DFT-r2SCAN gives Sn₃La₄Sr₂O₂ (I4/mmm, No. 139) a solar absorptance αs (opaque) of 59 %, a daylight transmission at 10 nm thickness of 34 %, a bandwidth of hyperbolic dispersion of 0.00 eV and a mean imaginary part of the interband dielectric function from 800 to 2500 nm of 14. r²SCAN+rVV10 with HSE06 band edges gives the MgF₂(110)/Ag₂BaSnS₄(001) interface a valence band offset ΔEv (positive if lower in Ag₂BaSnS₄) of -5.98 eV and a conduction band offset ΔEc (positive if lower in Ag₂BaSnS₄) of 2.33 eV. HSE06+D3 gives C2BrNO (P-1) (at 1.5 GPa) a unit cell dimension b of 6.780 Å, a lattice parameter c of 7.306 Å, a density of 2.554 g/cm³, a mean nearest-neighbour (NN) spacing of 1.315 Å, a smallest first-neighbour distance of oxygen of 1.192 Å and a longest O bond length in the first coordination shell of 1.192 Å. r²SCAN+rVV10 gives SrPtTe (P63/mmc) a real part of the dielectric function at 633 nm of 16 and an ε2 at 633 nm of 16. AM05 gives Ba2YNbO6 (Fm-3m) a cell volume per atom of 15.1 A^3/atom. Experimentally, it has a volume of 14.99 Å³/atom (diffraction). DFT-PBEsol predicts that Li₂SiSe₃ (Cc, No. 9) has a lowest zone-center optical phonon frequency (negative if imaginary) of 53.16 cm-1, a mean electronic dielectric constant ε∞ of 5.309 and a zero-frequency electronic refractive index (directional average) of 2.304. r²SCAN+rVV10 predicts that HfSiS(001) on AlInP₂(001) [zincblende (100)] has a shortest nearest-neighbour distance across the interface of 2.87 Å and an interface dipole barrier of -0.210 eV. r²SCAN + SOC gives Mg₂K₃AsO₆ (C2/m, No. 12) a valence-band spin splitting Δv of 0.00 meV, a spin-splitting parameter α of the valence band of 0.00 eV Å, a conduction-band spin splitting of 0.00 meV and a coefficient α of the linear-in-k spin splitting in the conduction band of 0.00 eV Å. DFT-r2SCAN predicts that the interface between MoSi₂ and Si(001), with Au segregation has an interfacial energy per unit area (γ_int) of 1.65 J m-2. DFT-r2SCAN predicts that the Ca₂NI(10-10) surface (P6₃/mmc, No. 194) (outermost layer I (out of Ca₂I), subsurface 2 Ca (out of Ca₂I) and 2 N) has an occupied surface-state energy relative to the VBM of 0.34 eV and a tensile surface stress τ averaged over in-plane directions of 0.5 N/m. DFT-r2SCAN gives NiCaGe₂Si (I4mm, No. 107) a stiffness coefficient c11 of 138 GPa, a stiffness coefficient c12 of 67.7 GPa, a stiffness coefficient c13 of 69.4 GPa, a stiffness coefficient c33 of 154 GPa, a stiffness coefficient c44 of 52.2 GPa and a stiffness coefficient c66 of 44.0 GPa. DFT-r2SCAN predicts that RuScAcO₆ (P312, No. 149) has a total magnetic moment per atom of 0.22 μB/atom. AM05 gives CuPdPtHf (I-4m2, No. 119) ((001) biaxial strain, ε = +0.8%) a density of states within about 0.2 eV of the Fermi energy of 0.363 states/eV per atom, a mean Fermi velocity ⟨vF⟩ of 5.561 10⁵ m/s, a strain energy per atom of 1.531 meV atom⁻¹ and a mean in-plane normal stress in the tension-positive convention of 2.105 GPa. r²SCAN + SOC predicts that holes in ScCuBaS₃ (Cmcm, No. 63) (remark: The undoped crystal's own electrons and holes change the coefficient by 10 μV/K or more up to 10¹⁸ per cm³ at 900 K, and the second set's often at heavier doping and lower temperature too. Those values hang on the gap, and on giving electrons and holes the same relaxation time. r2SCAN usually makes a gap too narrow. HSE06 gives these bands a gap of 1.76 eV) has an absolute Seebeck coefficient S(T = 900 K) at doping level N = 1e+18 cm⁻³ of 621 uV/K, an absolute Seebeck coefficient S(T = 900 K) at doping level N = 1e+19 cm⁻³ of 489 uV/K, an absolute Seebeck coefficient S(T = 900 K) at doping level N = 1e+20 cm⁻³ of 298 uV/K and an absolute Seebeck coefficient S(T = 900 K) at doping level N = 1e+21 cm⁻³ of 133 uV/K. DFT-r2SCAN gives WO₃ (tungstic oxide) (Pm-3m, No. 221) a pressure derivative of the band gap of 6.8 meV/GPa, a calculated band gap volume deformation potential of -1.73 eV, a calculated derivative of the smallest direct gap with respect to ln V of -2.15 eV and a K of 256 GPa. Measurements on WO3 (P21/c) find a bulk modulus of 27 GPa. DFT-r2SCAN predicts that NiLa₂GeN (P2₁/m, No. 11) has a ρλ along the worst axis of 106 ×10⁻¹⁶ Ω m². DFT-r2SCAN gives Be₃ZnSe₄ (P-43m, No. 215) (at a temperature of 300 K) a cubic-to-harmonic force ratio in percent at classical thermal displacements of 17, a four-phonon scattering as a percentage of all scattering of heat-carrying phonons of 6 and a coherences' conductivity κC as a percentage of total lattice thermal conductivity of 1. AM05 gives Nb5C4N (R-3m) (at 2.5 GPa) a density of states within about 0.2 eV of the Fermi energy of 0.383 states/eV per atom. MS-B86bl gives cubic potassium cadmium trifluoride (using the RbCdF₃ cell parameters) a calculated bandgap of 3.48 eV. DFT-PBEsol predicts that PbSn₃Si (R3m, No. 160) has a lowest zone-center optical phonon frequency (negative if imaginary) of 19.82 cm-1. r²SCAN+rVV10 with HSE06 band edges predicts that the Mg_Ga defect in ordered Ga₀.₂Al₀.₈Sb (Imm2, No. 44) has a (0/-) acceptor level above the valence band of 0.03 eV and a (0/-) acceptor level below the conduction band of 1.57 eV. r²SCAN + SOC predicts that SnZnAsP (I2₁2₁2₁, No. 24) (remark: The undoped crystal's own electrons and holes change the coefficient by 10 μV/K or more up to 10¹⁸ per cm³ at 900 K, and the second set's often at heavier doping and lower temperature too. Those values hang on the gap, and on giving electrons and holes the same relaxation time. r2SCAN usually makes a gap too narrow. HSE06 gives these bands a gap of 1.13 eV) has an intrinsic conductivity normalised by the relaxation time τ at 600 K of 0.0032 ×10¹⁸ per Ω m s and an intrinsic conductivity normalised by the relaxation time τ at 900 K of 0.059 ×10¹⁸ per Ω m s. DFT-r2SCAN predicts that Al3InPAsSb2 (Cm) has a cell volume per atom of 26.7 A^3/atom. DFT-HSE06 gives the Baᵢ defect in Sn₂Ba₃O₇ (I4/mmm, No. 139) (remark: further charges may be stable) a (2+/+) double donor level above the valence band of 3.47 eV, a (2+/+) double donor level below the conduction band of 0.07 eV, a (+/0) donor level above the valence band of 3.52 eV and a (+/0) donor level below the conduction band of 0.02 eV.